Computed values

Compound, Space group, Case, Theory, Calculated band gap [eV], lab value
TaWS2Se2, P3m1, +0.5% biaxial strain in the (0001) plane, r2SCAN+rVV10, 0.00, -
hexagonal AgCrSe2, No. 186, -, HSE06 hybrid DFT, 0.91, "AgCrSe2 (ordered layered phase, R3m): band gap 0.5 eV (single crystal, optical conductivity from reflectivity)"
Sr2CuAuAs2, Pmma, -, r2SCAN+rVV10, 0.00, -
ordered InSe0.5S0.5, -, "2D form, +1% uniaxial strain in its plane, at right angles to a shortest lattice vector", PBE0@PBE, 3.19, -
β-Tl2TeO3, -, -, DD-r2SCANH with spin-orbit coupling, 3.04, -
InGaAlP3, P3m1, -2% biaxial strain in the (0001) plane, GW (G0W0 from LDA), 1.76, -
orthorhombic Cs2SiAs2, No. 72, -, HSE06 hybrid DFT, 1.78, -
tetragonal AlB2P2As, No. 119, +0.5% uniaxial strain along [001], GW (G0W0 from PBE), 1.17, -
tetragonal Tl4UO5, No. 87, -, r2SCAN meta-GGA, 1.44, -
tetragonal AcCuSi3, No. 107, -, r2SCAN meta-GGA, 0.00, -
zinc-blende InP, F-43m, -1% biaxial strain in the (001) plane, GW (G0W0 from PBE), 1.19, "unstrained InP (zincblende, F-43m): band gap 1.42 eV (0 K)"
NaBaAs, P4/nmm, -, DD-RSH-CAM with spin-orbit coupling, 1.05, -
BiVO4, P2/c, -, DFT (PBE), 1.54, -
Cu4NH, P-43m, -2.4% biaxial strain in the (001) plane, DFT (PBEsol), 0.00, -
orthorhombic LiZn2BO4, No. 31, -, HSE06 hybrid DFT, 4.86, -
cubic ordered CaMg0.5Cd0.5, No. 225, -, r2SCAN meta-GGA, 0.00, -